| Crystal | Symmetry | System | Functional | Remark | Result | expt. |
|---|---|---|---|---|---|---|
| rhombohedral Ta4Nb2VC7 | R3m, no. 160 | - | HISS | - | density of states within about 0.4 eV of the Fermi level 0.271 states/eV per atom | - |
| Ti3Al2O | P4132 | - | r2SCAN meta-GGA | - | bulk modulus 158 GPa | - |
| Ag2CdGeS4 | Pmn21 | - | r2SCAN meta-GGA | - | Frohlich coupling (hole) 1.0; Frohlich coupling (electron) 0.47 | - |
| orthorhombic Mg8AuAl2 | Immm, no. 71 | (001) face, 7.1 Å film | DFT (PBEsol) | - | work function 3.97 eV | - |
| triclinic Sr4Sn4O11 | P1, no. 1 | - | r2SCAN meta-GGA | - | electronic permittivity 5.06; ionic permittivity 18.2; refractive index 2.25; birefringence 0.179; reflectance below the gap 0.148; electronic polarisability 36.9 Å³ per formula unit | - |
| Ta2C(0001)/trigonal La2O3(0001) stack | - | - | r2SCAN+rVV10 | this method failed a lab check: work of separation | work of separation 1.88 J/m² | - |
| V2AlC | R-3m | - | r2SCAN meta-GGA | - | wavelength (dip in reflectance) 600 nm; reflectance (dip in reflectance) 47 % | - |
| Ca3SeC3 | Cmmm | +1.5% uniaxial strain along [010], other dimensions held | PBEsol+D4 | - | lowest optical phonon at the zone centre (negative if imaginary) 46.68 cm⁻¹ | - |
| trigonal ZnNb6Te8 | P-3, no. 147 | - | r2SCAN meta-GGA | - | electrons per atom (filled shells, Zn 3d) 10; band centre from the Fermi level (filled shells, Zn 3d) -6.52 eV; electrons per atom (filled shells, Nb 4d) 4.4; band centre from the Fermi level (filled shells, Nb 4d) -2.30 eV; electrons per atom (filled shells, Te 5s) 1.7; band centre from the Fermi level (filled shells, Te 5s) -11.82 eV | - |
| NaGaSi | P63/mmc | - | DFT-LDA | doubtful: the gap is so narrow that the bands may be inverted | electron effective mass 0.33 m_e | - |
| tetragonal Sr2Au3Zn4Sn | P-4m2, no. 115 | - | r2SCAN meta-GGA | - | interband ε2 (3 eV) 5.4; interband ε2 (5 eV) 5.5 | - |
| chalcopyrite copper aluminum ditelluride | - | - | DFT (PBE) | - | lattice constant a 6.095 Å; lattice constant c 12.097 Å | a = 6.023, c = 11.923 Å (chalcopyrite, 300 K, X-ray powder diffraction) |
| rhombohedral YAu2Ga | R-3m, no. 166 | - | r2SCAN meta-GGA | - | interband ε2 (3 eV) 9.4; interband ε2 (5 eV) 8.1 | - |
| tetragonal BaInAlTe4 | P4/nbm, no. 125 | - | PET-MAD-S 1.6 (machine-learned potential) | - | volume 38.0 Å³/atom | - |
| tetragonal SrGa2Te4 | I422, no. 97 | positive charge carriers (holes) | HSE06 + SOC | - | Seebeck coefficient at 600 K (doping 1e+18 per cm³) 527 μV/K; Seebeck coefficient at 600 K (doping 1e+19 per cm³) 333 μV/K; Seebeck coefficient at 600 K (doping 1e+20 per cm³) 164 μV/K; Seebeck coefficient at 600 K (doping 1e+21 per cm³) 78 μV/K | - |
| TiPtAl | P63/mmc | (10-12) surface, ending in PtAl over 2 Ti | r2SCAN meta-GGA | - | moment within spheres of topmost atoms (Ti) 0.71 μB | - |
| CrB-type calcium monosilicide | - | - | PBEsol+D3 | - | volume 22.6 Å³/atom | volume 24.22 Å³/atom (diffraction) |
| monoclinic FeCo4Ga | C2/m, no. 12 | copper dissolved at low concentration | r2SCAN meta-GGA | - | heat of solution of Cu 0.21 eV; heat of solution of Cu at saturation 0.21 eV; change of volume by one atom of Cu -1.7 Å³; excess of the heat at saturation over that from the element 0.00 eV | - |
| orthorhombic KAgY2F8 | Pmmm, no. 47 | - | r2SCAN meta-GGA | - | energy above hull 44 meV/atom; cohesive energy 5.25 eV/atom; density 4.50 g/cm³ | - |
| tetragonal ScCo2Al | P4/mmm, no. 123 | - | r2SCAN meta-GGA | - | electrons per atom (filled shells, Sc 3d) 2.1; band centre from the Fermi level (filled shells, Sc 3d) -2.12 eV; electrons per atom (filled shells, Co 3d) 8.0; band centre from the Fermi level (filled shells, Co 3d) -1.68 eV; electrons per atom (filled shells, Al 3p) 2.5; band centre from the Fermi level (filled shells, Al 3p) -3.14 eV | - |
| TmCd2 | P6/mmm | - | r2SCAN meta-GGA | - | permittivity at 633 nm (ε1) -8.1; permittivity at 633 nm (ε2) 12 | - |
| orthorhombic silver metasilicate | P212121, no. 19 | - | r2SCAN meta-GGA | - | highest mode slope 4.3 cm-1/GPa; highest mode Gruneisen parameter 0.42; least Gruneisen parameter of modes from 50 cm-1 -0.8; bulk modulus 97 GPa | - |
| orthorhombic Sn2Cd3SSe4 | Imm2, no. 44 | on the lattice of Zn2Cd3SSe4 | r2SCANh | - | theoretical smallest direct gap 1.453 eV | - |
| hexagonal Y3NiIn3Ga2 | P-62m, no. 189 | - | r2SCAN meta-GGA | - | field gradient Vzz (Y) -3.72 ×10²¹ V/m²; field gradient's asymmetry (Y) 0.24; field gradient Vzz (Ni) 2.41 ×10²¹ V/m²; field gradient's asymmetry (Ni) 0.00; quadrupole coupling size (Ni) 9.43 MHz; highest NQR line (Ni) 4.71 MHz | - |